DFT results

BiSbSeTe$_{2}$ [P2/m]; DFT-LDA; frequency of the lowest Γ-point optical mode (negative values denote imaginary frequencies) 45.55 cm-1
RhCu$_{5}$ [Cmmm]; PET-MAD-S 1.6 (machine-learned potential); frequency of the lowest Γ-point optical mode (negative values denote imaginary frequencies) 139.1 cm-1
HfZrRu2As2 [P-4m2]; r²SCAN; frequency of the lowest Γ-point optical mode (negative values denote imaginary frequencies) 76.92 cm-1
Mn2Te3 [P63/mcm]; MACE-MPA-0 (machine-learned potential); frequency of the lowest Γ-point optical mode (negative values denote imaginary frequencies) 61.23 cm-1
NbAs [I41md]; GGA-PBEsol; frequency of the lowest Γ-point optical mode (negative values denote imaginary frequencies) 149.8 cm-1
Be$_{3}$MgSeTe$_{3}$ [R3m], under uniaxial strain of -2.4% in the [0001] direction; GFN1-xTB (tight binding); frequency of the lowest Γ-point optical mode (negative values denote imaginary frequencies) 48.15 cm-1
Ga3Al2N5 [I-4m2]; GGA-PBEsol; frequency of the lowest Γ-point optical mode (negative values denote imaginary frequencies) 135.8 cm-1
LaIrSiP [P4/nmm]; MACE-MPA-0 (machine-learned potential); frequency of the lowest Γ-point optical mode (negative values denote imaginary frequencies) 68.07 cm-1
SrPdGa$_{3}$ [I4mm]; GGA-PBEsol; frequency of the lowest Γ-point optical mode (negative values denote imaginary frequencies) 75.54 cm-1; phonon resistivity ρ$_{ph}$ perpendicular to c at T = 300 K 15.38 μΩ·cm; phonon contribution to the c-axis resistivity at 300 K 19.98 μΩ·cm; electron-phonon coupling parameter 0.482; conduction-electron mean free path at 300 K 7.676 nm
3C-silicon carbide [F-43m], under +0.75% shear between [110] and [001]; r²SCAN; frequency of the lowest Γ-point optical mode (negative values denote imaginary frequencies) 793.9 cm-1; mean high-frequency relative permittivity 6.522; direction-averaged n(0) 2.554; vs expt.: unstrained SiC (F-43m): electronic permittivity = 6.52; unstrained SiC (cubic, F-43m): refractive index = 2.65 (at 589 nm)
germanium dioxide [Ima2], under uniaxial strain of +2% in the [100] direction; GGA-PBEsol; frequency of the lowest Γ-point optical mode (negative values denote imaginary frequencies) 74.73 cm-1; mean high-frequency relative permittivity 2.491; direction-averaged n(0) 1.578; vs expt.: unstrained GeO2 (P42/mnm): electronic permittivity = 4.1 (in the basal plane); unstrained GeO2 (quartz, P3121): refractive index = 1.735
ordered Sr$_{0.5}$Ca$_{0.5}$Ag [Fm-3m]; GGA-PBEsol; frequency of the lowest Γ-point optical mode (negative values denote imaginary frequencies) 54.52 cm-1; electron-phonon coupling parameter 0.383; conduction-electron mean free path at 300 K 7.973 nm